## CuNaSbTe₃ (P2₁/m)
r2SCAN+rVV10 results
shortest Cu–Cu distance: 2.56 Å
closest Cu–Te contact distance: 2.59 Å
closest Sb–Te contact distance: 2.99 Å
closest Na–Te contact distance: 3.27 Å

## SnPd₈As₂ (C2/m)
DFT (r2SCAN) results
electron occupation of the 4d subshell per palladium atom: 9.3
occupied Pd 4d band center relative to the Fermi level: -3.03 eV
electron occupation of the 5s subshell per tin atom: 1.4
occupied Sn 5s band center relative to the Fermi level: -8.17 eV
electron occupation of the 5p subshell per tin atom: 2.6
occupied Sn 5p band center relative to the Fermi level: -3.79 eV

## Ni₆FeMn (P4/mmm)
DFT (r2SCAN) results
local magnetic moment on Mn: 3.56 μB
local magnetic moment on Fe: 3.16 μB

## Pd₂Ni₂TiHf₂As₄ (Pm)
DFT (r2SCAN) results
rms displacement of As along the a axis at 298 K: 0.071 Å
square root of the b-axis mean-square displacement of As at 298 K: 0.069 Å
√⟨u_c²⟩ of As at 298 K: 0.072 Å

## Ir₂RhNi₂ (C2/m)
DFT (r2SCAN) results
principal component of the electric field gradient at the nickel site: 0.38 ×10²¹ V/m²
(V_xx − V_yy)/V_zz at the Ni site: 0.79
abs(C_Q) for Ni: 1.47 MHz
highest-frequency Ni NQR line: 0.809 MHz
principal component of the electric field gradient at the rhodium site: 2.08 ×10²¹ V/m²
(V_xx − V_yy)/V_zz at the Rh site: 0.37

## Ni₄MgO₈ (R3̄m)
r2SCAN+U and HSE06 results
frequency of the most intense IR-active phonon: 549 cm⁻¹
integrated IR intensity (strongest peak): 2793 km/mol
total infrared absorption intensity: 7260 km/mol
highest polar longitudinal optical phonon frequency: 683 cm⁻¹

## single-layer Bi₂Se₃/Td-MoTe₂ interface
r2SCAN+rVV10 with HSE06 band edges results
remark: this method failed a lab check: a barrier's change between two contacts, against spectra
Schottky barrier height for holes: 1.349 eV

## Pt₃In–Ga₂AsP (110) interface
DFT (r2SCAN) results
interfacial energy γ: 0.02 J m-2

## Ag3PO4 (P-3m1)
DFT (r2SCAN) results
lowest q = 0 optical phonon frequency ν_opt (minus sign if imaginary): 31.05 cm⁻¹

## SnInAg₅ (P2₁/m)
DFT (r2SCAN) results
lowest principal value of ρ_e-ph at 300 K from the r2SCAN functional: 8.35 μΩ cm
ρ_max/ρ_min over crystal directions in r2SCAN: 1.57
ρ_ph(77 K) from Ziman's formula with r2SCAN: 2.35 μΩ cm
r2SCAN phonon-limited TCR at 300 K: 0.342 % per K
Drude mean free time of electrons at 300 K from the r2SCAN functional: 11.4 fs
unscreened plasma frequency ω_p from the r²SCAN functional: 6.28 eV

## Zn₂Ag₂Mg (P4/mbm)
DFT (r2SCAN) results
σ_abs/V for a small spherical nanoparticle in water at λ = 400–700 nm: 7.9 μm²/μm³
σ_abs/V for a small spherical nanoparticle in water at λ = 700–1350 nm: 3.2 μm²/μm³

## AgHoS₂ (P4₃2₁2)
DFT (r2SCAN) results
electron mass m* in the basal (ab) plane: 0.62 m_0
electron effective mass along c: 0.59 m_0

## PdTl₂F₅ (P4/mmm)
DFT (r2SCAN) results
c-axis hole effective mass: 0.18 m_0

## Cu₂SO₄ (copper(I) sulfate) (Fddd)
r2SCAN + spin-orbit coupling results
900 K thermoelectric power (TEP) without doping: -613 μV/K

## PbPu₃H (Pm3̄m)
DFT (r2SCAN) results
electron occupation of the 6d subshell per plutonium atom: 2.1
occupied Pu 6d band center relative to the Fermi level: -2.50 eV
electron occupation of the 5f subshell per plutonium atom: 5.5
occupied Pu 5f band center relative to the Fermi level: -1.16 eV
electron occupation of the 6s subshell per lead atom: 1.2
occupied Pb 6s band center relative to the Fermi level: -8.81 eV

## Al-doped TiO₂ glass (21 cation % Al)
r2SCAN+rVV10 results
remark: a learned potential made the glass
mass density (ρ): 3.749 g/cc
modulus of elasticity in tension: 131.752 GPa
average cation coordination number: 5.444
avg. bond length: 1.922 Å
energy of formation: -3.270 eV/atom

## Ca₂Au₂AsBi (P3m1)
optB88-vdW results
lowest q = 0 optical phonon frequency ν_opt (minus sign if imaginary): 49.39 cm⁻¹

## TaCo4Cu (F-43m), +4.5% biaxial strain in the (001) plane
DFT (r2SCAN) results
net magnetization: 0.92 μB/atom

## Ga₂Cu₂Te₃Se (C2)
GW (G0W0@r2SCAN) results
quasiparticle residue at the top of the valence band: 0.72
renormalisation factor Z at the conduction-band minimum: 0.77

## Zn₂CuNi (P4/mmm)
DFT (r2SCAN) results
average atomic basin volume of nickel from Bader analysis: 12.1 Å3
average atomic basin volume of copper from Bader analysis: 12.6 Å3
average atomic basin volume of zinc from Bader analysis: 11.7 Å3

## Co₃₀Lu₆P₁₉ (P6̄)
DFT (r2SCAN) results
enthalpy of formation: -0.77 eV/atom

## Au₂RhSc (I4/mmm)
SevenNet-0 (machine-learned potential) results
remark: doubtful: it relaxed to a cell whose proportions differ from the given one's by over 8%
lowest q = 0 optical phonon frequency ν_opt (minus sign if imaginary): 44.87 cm⁻¹

## HgPtRb₂H₆ (P3̄m1)
r2SCAN+rVV10 results
calculated band gap E_g: 2.33 eV

## AlPd₇ (I4/mmm), biaxially strained by +1.6% in the (001) plane
SCAN+rVV10 results
calculated band gap E_g: 0.00 eV

## CaKP₃O₉ (Pnma)
DFT (r2SCAN) results
mean atomic volume: 16.2 Å³/atom
measured: CaKP3O9 (P-6c2): volume 14.88 Å³/atom (293 K, diffraction)

## PaSiO₄F (C2/m)
DFT (r2SCAN) results
electron occupation of the 2p subshell per oxygen atom: 4.8
normalized first moment of the occupied O 2p projected density of states about the VBM: -2.34 eV
electron occupation of the 2p subshell per fluorine atom: 5.4
normalized first moment of the occupied F 2p projected density of states about the VBM: -3.20 eV

## ScMgZr (P4/nmm)
DFT (r2SCAN) results
Re(ε) at 633 nm: -8.3
dielectric loss factor ε″ at 633 nm wavelength: 19

## C7H5NO5Sr (P-1)
r2SCAN+rVV10 results
bulk modulus: 39 GPa

## PdReP₂ (P2₁/m)
r2SCAN+rVV10 results
calculated density: 9.67 g/cc
E_compound − E_competing phases: 91 meV/atom
E_coh: 5.26 eV/atom
N(E_F): 0.27 per eV per atom

## RuCo4Cu3 (Pmmm)
SevenNet-0 (machine-learned potential) results
mean atomic volume: 11.8 Å³/atom

## AlMgSc (Imma)
HISS results
Debye temperature (elastic): 527.1 K

## CuZnMg₅Ca (C2/c)
HSE12s results
remark: doubtful: it includes the strain energy of another functional's geometry
relative energy vs. Imm2 ordering: 1.678 meV/atom